Measurements on CdTe (F-43m) find a thermal conductivity of 5.28 W/(m K) (295 K, photopyroelectric diffusivity and effusivity). Calculations on CdTe with Boltzmann equation in r2SCAN yield a fractional contribution of intermode tunnelling to κ$_{ph}$ at T = 300 K from the phonon Boltzmann equation in r2SCAN of 1.84 %, a ratio of largest to smallest principal lattice thermal conductivity at 300 K from the phonon Boltzmann equation at the r²SCAN level of 1.00, a smallest eigenvalue of the κ$_L$ tensor at 300 K (r2SCAN-BTE) of 6.04 W/m·K, a mean relative spectral width of the phonon modes at 300 K from Boltzmann transport theory at the r²SCAN level of 2.70 % and a κ$_l$,avg at T = 300 K (r²SCAN) of 6.04 W/m·K. With r2SCAN+U, we obtain for a configurationally random alloy of SrMo$_{0.75}$Ru$_{0.25}$O$_3$ (P4/mmm, no. 123) a mean atomic volume of 12.7 A^3/atom. As measured, unstrained InAgSe2 (chalcopyrite, I-42d) has a band gap of 1.2 eV (direct). Calculations on chalcopyrite InAgSe$_2$ (I$\bar{4}$2d, no. 122) ([110] axis strained uniaxially by -4.5%) with HSE03 yield a calculated energy band gap of 0.79 eV. With r2SCAN+U, we obtain for CoZnO$_2$ (Pmn2$_1$, no. 31) a largest site-resolved magnetic moment of 2.47 μB, a net magnetization of 0.00 T and an E(lowest non-FM order) − E(FM) of -28 meV per magnetic atom. With r²SCAN, we obtain for Sn$_2$Pd$_3$Ba (P6mm, no. 183) an ε$_1$ at 633 nm of -2.9 and an imaginary permittivity ε″ at 633 nm of 15. Calculations on GaPd$_2$Dy (Pnma, no. 62) with r²SCAN yield an interband ε$_2$ at 0.5 eV of 55, an interband ε$_2$ at 0.75 eV of 34, an interband ε$_2$ at 1 eV of 33, an interband ε$_2$ at 1.25 eV of 26, an interband ε$_2$ at 1.5 eV of 23 and an interband ε$_2$ at 2 eV of 19. With r²SCAN, we obtain for the (331) surface of NiSn2 (Fm-3m) (no spin) an E$_{surf}$ of 0.74 J m-2. With r²SCAN, we obtain for AgIn5O8 (F-43m) (remark: without LO-TO splitting) an ω$_{max}$(Γ) of 592 cm⁻¹. Calculations on chlorine on the oxygen site ($\mathrm{Cl_{O}}$) in TiPbO$_3$ (C2/c, no. 15) (Wyckoff position 8f (0.14, 0.22, 0.85)) with r2SCAN with HSE06 band edges yield an E$_{ZPL}$ (hole capture, initial charge 0) of 3.10 eV, a relaxation energy for hole capture in charge state 0 of 0.84 eV, a mean phonon energy ħω for hole capture at q = 0 of 65 meV, a lower bound on the HR factor for hole capture at charge 0 of 12.8, a classical activation barrier to radiationless hole capture at a centre of charge 0 of 1.53 eV and a peak emission energy E$_{em}$ for hole capture at charge 0 (if radiative) of 2.26 eV. Calculations on Rh$_5$CoTa$_6$ (Immm, no. 71) with r²SCAN yield an average Ta Bader charge of 1.04 e, an average Co Bader charge of -0.61 e and an average Rh Bader charge of -1.12 e. With HSE06, we obtain for interstitial barium ($\mathrm{Ba_{i}}$) in HgBaSe$_2$ (Pmc2$_1$, no. 26) (remark: further charges may be stable) a (2+/0) thermodynamic transition level above the valence band edge of 1.04 eV and a (2+/0) thermodynamic transition level below the conduction band edge of 0.52 eV. Calculations on Sr2FeTaO6 (P21/c) with UppASD on a fit to orders in HSE06 yield a Néel temperature used in the spin-dynamics simulation of 36 K.